formula  space group  theory  Tc (anisotropic Eliashberg, r2SCAN) [K]  experiment
monoclinic yttrium dicarbide (YC2)  C2/m, monoclinic  anisotropic Eliashberg theory in r²SCAN  0.0  YC2 (tetragonal, I4/mmm): superconducting temperature = 3.75 K
tetragonal intermetallic MoZnAl2  I4/mmm, tetragonal  anisotropic Eliashberg theory in r²SCAN  0.7  -
SrSiH  R-3m  anisotropic Eliashberg theory in r²SCAN  0.3  -
cubic sodium calcium platinum hydride (NaCaPtH6)  F-43m, cubic  anisotropic Eliashberg theory in r²SCAN  1.3  -
tetragonal intermetallic Hf2Ag  I4/mmm, tetragonal  anisotropic Eliashberg theory in r²SCAN  0.0  -
D022 HfGa3  I4/mmm  anisotropic Eliashberg theory in r²SCAN  0.0  -
AgCdAl8  P4mm  anisotropic Eliashberg theory in r²SCAN  0.6  -
LiSn2As2  R-3m  anisotropic Eliashberg theory in r²SCAN  2.7  -
Hf3Zr3RuIn2  P-62m  anisotropic Eliashberg theory in r²SCAN  5.6  -
tetragonal lanthanum copper antimonide (LaCuSb2)  P4/nmm, tetragonal  anisotropic Eliashberg theory in r²SCAN  2.0  superconducting temperature = 1 K (by resistivity, magnetisation and heat capacity, on a single crystal)
cubic scandium thallium lead carbide (Sc6TlPbC2)  Fm-3m, cubic  anisotropic Eliashberg theory in r²SCAN  0.0  -
orthorhombic scandium molybdenum boride (ScMoB3)  Cmcm, orthorhombic  anisotropic Eliashberg theory in r²SCAN  0.2  -
cubic intermetallic LiPtBe2  Fm-3m, cubic  anisotropic Eliashberg theory in r²SCAN  3.8  -
orthorhombic lithium palladium hydride (Li3Pd2H5)  Immm, orthorhombic  anisotropic Eliashberg theory in r²SCAN  14.6  -